We ran r²SCAN on RaIn4Se7 in Pc (temperature: 300) and found that its lattice thermal conductivity along c at 300 K by the Boltzmann equation in r2SCAN is 0.27 W/(m K).

We ran r2SCAN+rVV10 with HSE06 band edges on I4/mmm ZrH2(101) on P-4m2 Si3Ge(210) [diamond structure (310)] (remark: this method failed a lab check: a barrier's change between two metals on one substrate) and found that its electron barrier is 0.487 eV and its hole barrier is 0.338 eV.

We ran DD-r2SCANH on a neutral selenium-site vacancy (V_{Se}) (next to 1 Cd and 3 Zn) in CdZn4Se2Te3 in Cm (periodic cell with 30 atoms) and found that its calculated widest gap near the Fermi level is 2.387 eV and its calculated gap between filled and empty levels is 2.387 eV.

We ran r²SCAN on the (105) surface of Ba4Hf3O10 in I4/mmm (ending in half a plane of Ba2O over O) and found that its outer atoms move out from slab middle (O) is -0.29 Å and its outer atoms move out from slab middle (Ba) is -0.32 Å.

When a-La–Ta–O (20.7 at.% La, 13.8 at.% Ta and 65.5 at.% O) is calculated with r2SCAN+rVV10 (remark: a learned potential made the glass), the electronic dielectric constant is 4.11 and the static dielectric constant is 22.7.

When YTiNi2 in P4/mmm is calculated with r²SCAN (remark: metallic, and in good metals electrons carry most of the heat), the bulk over shear modulus is 2.68, the longitudinal sound speed is 5.23 km/s, the transverse sound speed is 2.61 km/s, the mean sound speed is 2.93 km/s, the Debye temperature is 346 K and the minimum lattice thermal conductivity is 0.91 W/(m K).

When Mg2HfZrRh4 in P4/mmm is calculated with PET-MAD-S 1.6 (machine-learned potential), the bulk modulus is 158 GPa.

When P-1 HfZrO4(001) [baddeleyite (001)] on Pca21 HfO2(100) is calculated with r2SCAN+rVV10 with HSE06 band edges, the valence offset (film less substrate) is 0.0302 eV and the conduction offset (film less substrate) is -0.642 eV.

When PtSi on a Si(110) substrate, with interfacial S is calculated with r2SCAN with HSE06 band edges (remark: this method failed its lab check), the electron barrier is 0.28 eV and the hole barrier is 0.84 eV.

When eta-MgZn2 in P63/mmc is calculated with r²SCAN, the thermal expansion at 300 K (a) is 21.0 ppm/K, the thermal expansion at 300 K (b) is 21.0 ppm/K and the thermal expansion at 300 K (c) is 20.0 ppm/K.

We ran r2SCAN+rVV10 on C2/c SrGeO3(11-1) with a P-421c Pd4S(110) overlayer and found that its shortest distance across is 2.15 Å and its interface dipole is 0.49 eV.

When Ti2VMoS8 in Pmm2 is calculated with LDA (remark: doubtful: it includes the strain energy of another functional's geometry), the formation energy is -1.2 eV per atom.

As measured, CdTe (phase not stated) has a band gap of 1.44 eV (298 K, one of two polymorphs). When CdTe in I4/m is calculated with HSE06, the calculated band gap is 1.6 eV.

When HfNbSe3Te in P3m1 is calculated with rVV10, the lowest optical phonon at the zone centre (negative if imaginary) is 24.21 cm⁻¹.

When Rh2SnP in Pmmn is calculated with r²SCAN, the volume is 16 Å³ per atom.

In the lab, CdGeP2 (I-42d) shows a band gap of 1.8 eV. We ran mTASK on chalcopyrite CdGeP2 (r²SCAN-relaxed geometry) and found that its calculated band gap is 2.0 eV.

When B-type Sc2O3 in C2/m (+1.5% uniaxial strain along [001], other dimensions held) is calculated with PET-OMAD-S (machine-learned potential), the energy relative to the unstrained cell is 2.671 meV/atom and the uniaxial stress, positive in tension is 5.122 GPa.

We ran LDA on GeS in P3m1 (-1% biaxial strain in the (0001) plane) (remark: doubtful: it relaxed to a cell whose proportions differ from the given one's by over 8%) and found that its energy relative to the unstrained cell is 1.523 meV/atom and its mean in-plane stress, positive in tension is -1.179 GPa.

We ran r2SCAN+U on CaCrTi(PO4)3 in R3c (at a temperature of 300 K) and found that its lattice thermal conductivity (a) is 1.9 W/(m K), its lattice thermal conductivity (b) is 1.9 W/(m K) and its lattice thermal conductivity (c) is 1.9 W/(m K).

We ran r2SCAN+rVV10 on La2GeSe in P4/mmm and found that its reflectance (450 nm) is 30 %, its reflectance (550 nm) is 31 %, its reflectance (633 nm) is 32 % and its reflectance (650 nm) is 33 %.

We ran r2SCAN+rVV10 on Cs3PbNp3S8 in R-3m and found that its net magnetic moment is 0.7 μB per atom.

We ran HSE06 on Zr3Ti3Sn2 in P-6m2 (1 + 1 superlattice) and found that its calculated band gap is 0.0 eV.

When MoMnFeZn in F-43m is calculated with TM, the net magnetic moment is 0.2 μB per atom.

We ran r2SCAN+rVV10 with HSE06 band edges on the Na(110)/SiC(10−10) (4H structure) interface and found that its electron barrier is 1.64 eV.

We ran r²SCAN on Ti2VC3 in Immm and found that its states at the Fermi level is 0.34 per eV per atom.

We ran SevenNet-l3i5 (machine-learned potential) on Sc2MnCuSi4 in Amm2 and found that its lowest optical phonon at the zone centre (negative if imaginary) is 70.53 cm⁻¹.

When CaMgPd2Ge2 in P-3m1 is calculated with r²SCAN, the states at the Fermi level is 0.43 per eV per atom.

We ran AK13 on Cs2KRbAu2P2 in Pm and found that its mean electronic relative permittivity is 4.922 and its long-wavelength refractive index (mean over directions) is 2.219.

We ran r²SCAN on La3Mg7In4 in Immm and found that its calculated band gap is 0.0 eV.

When C15H13ClN2O2S in P-1 is calculated with r2SCAN+rVV10, the quadrupole coupling size (Cl) is 71.6 MHz and the highest NQR line (Cl) is 36.0 MHz.

When AgBiMnCl6 in P-31c is calculated with HSE06, the calculated least direct gap is 4.09 eV and the calculated band gap with spin-orbit coupling is 3.28 eV.

We ran r2SCAN+rVV10 on La5Si2Bi2 in Cmce and found that its nearest neighbours (Si–Si) is 2.54 Å, its nearest neighbours (La–Si) is 3.19 Å and its nearest neighbours (La–Bi) is 3.33 Å.